With PBEsol, we obtain for HfIrSi [Pnma] a θ$_D$ from the mean sound velocity of 389.3 K. As measured, it has a Debye temperature of 325 K (polycrystal, calorimetric, T³ term of the normal-state heat capacity below 5 K).
Calculations on a Li$_2$Hf$_2$IrPtAlSn(1 0 $\bar{1}$) slab [Cc] with r2SCAN (remark: may be polar) yield a surface energy per unit area of 1.69 J m⁻².
With HSE06, we obtain for Au3Zn2Al [Cmmm] (at 10 GPa) a volume per atom of 14.9 Å^3/atom.
Calculations on C$_{18}$H$_{18}$N$_4$O$_8$S$_2$Zn [P$\bar{1}$] with r2SCAN+rVV10 yield an elastic tensor component C$_{45}$ of 3.2 GPa, an elastic tensor component C$_{46}$ of 1.5 GPa and an elastic tensor component C$_{56}$ of 3.4 GPa.